Calculated properties

Calculations on the (0 0 1) facet of marcasite-type nickel diselenide (NiSe2) in Pnnm, #58 (5.4 Å slab) with PBEsol+DMFT yield a coefficient of the T-linear term in the electronic heat capacity of 6.327 mJ/(mol K²).
With PBEsol+DMFT, we obtain for the (1 1 0) facet of Fe4 Hf5 Mo1 in P4/mmm, #123 (4.4 Å slab) a coefficient of the T-linear term in the electronic heat capacity of 31.97 mJ/(mol K²).
Calculations on RhIr2 in P-3m1 with PBEsol+DMFT yield a coefficient of the T-linear term in the electronic heat capacity of 7.200 mJ/(mol K²).
With PBEsol+DMFT, we obtain for TiCo2Ga in Fm-3m (+4.5% biaxial strain in the (001) plane) a coefficient of the T-linear term in the electronic heat capacity of 16.900 mJ/(mol K²).
With PBEsol+DMFT, we obtain for RhCu4 in I4/m a coefficient of the T-linear term in the electronic heat capacity of 4.940 mJ/(mol K²).
With PBEsol+DMFT, we obtain for Co5GaC2 in Immm (+0.5% biaxial strain in the (001) plane) a coefficient of the T-linear term in the electronic heat capacity of 26.112 mJ/(mol K²).
With PBEsol+DMFT, we obtain for Mo1 Nb1 Se6 W1 in P3m1, #156 a coefficient of the T-linear term in the electronic heat capacity of 7.821 mJ/(mol K²).
With PBEsol+DMFT, we obtain for Zr5TiN6 in P-6m2 a coefficient of the T-linear term in the electronic heat capacity of 7.21 mJ/(mol K²).
With PBEsol+DMFT, we obtain for ordered Ba0.5Sr0.5NiZnGe2 in C222, #21 a coefficient of the T-linear term in the electronic heat capacity of 6.785 mJ/(mol K²).
With PBEsol+DMFT, we obtain for the (1 1 0) facet of Nb5 Ta2 in I4/mmm, #139 (6.9 Å slab) a coefficient of the T-linear term in the electronic heat capacity of 22.498 mJ/(mol K²).
Calculations on Co1 Fe4 Zr5 in P4/mmm, #123 with PBEsol+DMFT yield a coefficient of the T-linear term in the electronic heat capacity of 35.21 mJ/(mol K²).
Calculations on Hf1 Ru1 Zr1 in I4mm, #107 with PBEsol+DMFT yield a coefficient of the T-linear term in the electronic heat capacity of 7.647 mJ/(mol K²).
With PBEsol+DMFT, we obtain for CoB in Pnma (-3% biaxial strain in the (010) plane) a coefficient of the T-linear term in the electronic heat capacity of 0.452 mJ/(mol K²). In experiments on unstrained CoB (Pnma), the Sommerfeld coefficient is 0.66 mJ/(mol K²).
With PBEsol+DMFT, we obtain for Cu1 Ni2 Ti1 in P4/mmm, #123 a coefficient of the T-linear term in the electronic heat capacity of 4.228 mJ/(mol K²).
With PBEsol+DMFT, we obtain for Ir1 Mg1 Mo1 Ru1 in F-43m, #216 a coefficient of the T-linear term in the electronic heat capacity of 14.972 mJ/(mol K²).
With PBEsol+DMFT, we obtain for K1 Ni2 Se2 in I4/mmm, #139 (lattice parameters set to KNi2S2 values) a coefficient of the T-linear term in the electronic heat capacity of 16.205 mJ/(mol K²). Experiment gives K1 Ni2 Se2 (I4/mmm) a Sommerfeld coefficient of 44 mJ/(mol K²) (with a mass enhanced only at low temperatures, from 2 to 10 K, by heat capacity, on a powder).
Calculations on the (10-10) facet of Ca3 Ge2 In3 Ni1 in P-62m, #189 (6.3 Å slab) with PBEsol+DMFT yield a coefficient of the T-linear term in the electronic heat capacity of 17.784 mJ/(mol K²).
Calculations on A15 elemental iron (Fe) ((001)-plane biaxial strain: -1.2%) with PBEsol+DMFT yield a coefficient of the T-linear term in the electronic heat capacity of 36.42 mJ/(mol K²). Measurements on unstrained Fe (Im-3m) find a Sommerfeld coefficient of 5.02 mJ/(mol K²) (low-temperature linear term, rough value).
Calculations on Se8 V1 W3 in P-6m2, #187 with PBEsol+DMFT yield a coefficient of the T-linear term in the electronic heat capacity of 14.74 mJ/(mol K²).
With PBEsol+DMFT, we obtain for a (0001) film of Pt2Cu (about 13 Å thick, with Pd for the outermost Pt) a coefficient of the T-linear term in the electronic heat capacity of 7.908 mJ/(mol K²).
Calculations on ordered PtNiGe0.5Si0.5 in P4mm, #99 with PBEsol+DMFT yield a coefficient of the T-linear term in the electronic heat capacity of 0.855 mJ/(mol K²).
With PBEsol+DMFT, we obtain for Nb1 Ti1 Zn4 in F-43m, #216 ((001)-plane biaxial strain: -3%) a coefficient of the T-linear term in the electronic heat capacity of 19.332 mJ/(mol K²).
Calculations on N3 Nb1 Ta1 V1 in Amm2, #38 with PBEsol+DMFT yield a coefficient of the T-linear term in the electronic heat capacity of 1.062 mJ/(mol K²).
With PBEsol+DMFT, we obtain for Ni2 Pd1 Pt1 Te8 in C2/m, #12 a coefficient of the T-linear term in the electronic heat capacity of 16.75 mJ/(mol K²).